Simulation summary

Calculations on trigonal ordered Al0.5Ga0.5N (space group P3m1) with DFT-LDA yield a calculated lowest direct bandgap of 2.911 eV.
Calculations on Sc5GaN6 (space group C2/m) (+2% biaxial strain in the (001) plane) with MS1 yield a calculated lowest direct bandgap of 1.721 eV.
Calculations on a 2D sheet of gallium selenide (GaSe) (double layer, interlayer rotation 180°, Se over a subsurface Se site) with HSE06+D3 yield a calculated lowest direct bandgap of 2.341 eV and a binding energy per unit area between the two layers of 0.190 J/m2.
Calculations on rhombohedral ordered Ga0.4Al0.6P (space group R3m) (1 GPa) with HSE yield a calculated lowest direct bandgap of 2.948 eV.
Calculations on tetragonal ordered Sn0.8Ge0.2Te (space group I4) ((001) in-plane biaxial strain of +2%) with GGA-PBEsol yield a calculated lowest direct bandgap of 0.328 eV.
With HSE06+D3(BJ), we obtain for As2S2Se (space group R3m) a calculated lowest direct bandgap of 1.028 eV and a directionally averaged hole effective mass (harmonic mean) of 0.492 m_0.
With HSE, we obtain for orthorhombic In3As2Sb (space group Cmc21) a calculated lowest direct bandgap of 0.183 eV.
With DD-RSH-CAM, we obtain for monoclinic CuBS2 (space group P21) (+0.75% [001] uniaxial strain) a calculated lowest direct bandgap of 2.610 eV. Measurements on CuBS2 (I-42d) find an optical gap of 3.61 eV (at an unstated temperature, by diffuse reflectance, on a powder).
With HSE, we obtain for orthorhombic CaZr2TeO8 (space group Cmmm) ((001) in-plane biaxial strain of -1.5%) a calculated lowest direct bandgap of 4.609 eV, a total energy per atom referenced to zero strain of 6.017 meV per atom and an average in-plane normal stress (+ tensile, − compressive) of -5.130 GPa.
With MVS, we obtain for cubic perovskite calcium zirconate a calculated lowest direct bandgap of 4.392 eV.
Calculations on cubic double perovskite strontium aluminum tantalate (-2.4% [001] uniaxial strain) with DFT-LDA yield a calculated lowest direct bandgap of 3.531 eV.
With EV93, we obtain for monoclinic HgCl3 (space group C2) a calculated lowest direct bandgap of 2.773 eV.